Calculated properties

compound, space group, system, theory, volume [Å^3/atom], measured
Zr2ZnAl intermetallic, #123, -, r2SCAN, 18.7, -
W2TiSi2C5, #156, -, r2SCAN, 11.9, -
BeCd3Te3Se, R3m, -, r2SCAN, 30.1, -
SrCu2SnGeTe4, #8, -, r2SCAN+rVV10, 28.6, -
α-WC, -, "biaxial ε∥ = +1.5%, (11-20) plane", LDA, 10.3, unstrained WC (P-6m2): volume = 10.32 Å³/atom (diffraction)
indium aluminum telluride (InAlTe3), #12, -, MACE-MPA-0+D3(BJ) (machine-learned potential), 31.8, -
strontium nickel silicide (SrNiSi), #129, "biaxial ε∥ = +1%, (001) plane", HSE06, 23.8, -
Zr7Ir3 intermetallic, #186, -, r2SCAN, 21.2, -
nickel rhodium oxide (NiRhO4), #65, -, r2SCAN+U, 9.9, -
LaRhGa6 intermetallic, #123, -, r2SCAN, 18.7, -
lithium mercury cadmium fluoride (LiHg2CdF8), #2, -, r2SCAN, 13.2, -
molybdenum technetium carbide (MoTc6C), #4, -, r2SCAN, 13.4, -